Simulation summary

formula & space group & functional & result & lab value \\
\hline
In1 Pd5 Sc6 & No. 71 & r2SCAN meta-GGA & interband ε2 (3 eV) 6.4; interband ε2 (5 eV) 12 & - \\
Cu2 Si2 Th1(1 0 3) & No. 139 & r2SCAN meta-GGA & surface energy 1.29 J/m2 & - \\
Al1 Ni2 Te1 & No. 129 & r2SCAN+rVV10 & volume 16.9 Å³/atom & - \\
wurtzite-stannite MgCu₂SiSe₄ & - & HSE06 hybrid DFT & lattice constant a 7.975 Å; lattice constant b 6.829 Å; lattice constant c 6.533 Å; density 4.624 g/cm³; mean distance to the nearest neighbour 2.355 Å; shortest distance from Se to its first shell of neighbours 2.281 Å & a = 7.953, b = 6.797, c = 6.507 Å (293 K, diffraction, on the paper's own axes), density 4.676 g/cm³ (orthorhombic, single crystal, calculated from X-ray cell) \\